DFT results

According to HSE06, AgBaLiSiS4 in I-4, tetragonal has a calculated band gap of 3.00 eV.

According to r2SCAN, AlNiHf in P-62m, hexagonal has a calculated band gap of 0.00 eV.

At the r2SCAN level, Sn2MnHf in P-3m1, trigonal shows a calculated band gap of 0.00 eV.

According to LDA, a film with its surfaces parallel to the (100) planes of ZnCuMg4 (≈13-Å-thick layer) has a calculated band gap of 0.00 eV.

According to r2SCAN, Ga2InSc2 in P4/mbm, tetragonal has a calculated band gap of 0.00 eV.

At the PBEsol level, InGa6N7 in R3m (-1% uniaxial strain along [1-100]) shows a calculated band gap of 0.66 eV.

According to DD-RSH-CAM, HgCdMg2Se4 in I-42m, tetragonal has a calculated band gap of 2.41 eV.

At the r2SCAN level, AlInCu2TeS3 in P1, triclinic shows a calculated band gap of 0.95 eV.

At the HSE06 level, Th4N2Sb2SO in C222, orthorhombic shows a calculated band gap of 0.78 eV.

According to HSE06, TiF4 (titanium tetrafluoride) in C2/c, monoclinic has a calculated band gap of 7.25 eV.

At the LAK level, Si5GeC4 in Imm2, orthorhombic (uniaxial strain ε = +1% along [100]) shows a calculated band gap of 0.00 eV.

At the PBEsol level, Sr3LaTa2Fe2O12 in P1 (no spin) shows a calculated band gap of 0.00 eV.

According to r2SCAN, orthorhombic zinc monoarsenide has a calculated band gap of 0.62 eV. In experiments on it, the band gap is 0.9 eV (diffuse reflectance).

At the HSE06 level, TiO(SO4)·H2O in P2_12_12_1, orthorhombic shows a calculated band gap of 4.20 eV.

At the HSE06 level, Zn3SSeTe in Cm shows a calculated band gap of 2.12 eV.

According to GW (G0W0@r²SCAN), Ga4ZnP4S in R3m, rhombohedral has a calculated band gap of 2.34 eV.